Calculated properties

* Cs2K8U5O20 (I4/m): r2SCAN+rVV10 volume 18 Å³/atom
* Hg₂SO₄ (P2/c): r2SCAN+D4 volume 17 Å³/atom [observed: volume = 16.59 Å³/atom (295 K, diffraction)]
* YNb4N5 (R-3m): DFT (r2SCAN) formation energy -1.4 eV/atom
* YbNiH₂ (P4/mmm): DFT (r2SCAN) volume 10 Å³/atom
* orthorhombic SiS₂, -2.4% (100) biaxial strain: MACE-MPA-0+D3(BJ) (machine-learned potential) volume 23 Å³/atom [observed: unstrained SiS2 (Ibam): volume = 24.96 Å³/atom (diffraction)]
* SrMnP₂ (Cccm): DFT (r2SCAN) volume 22 Å³/atom
* SrB₂S₄ (Cc): DFT (LDA) formation energy -0.9 eV/atom
* NaSrHg₂ (Fm3̄m): DFT (r2SCAN) formation energy -0.4 eV/atom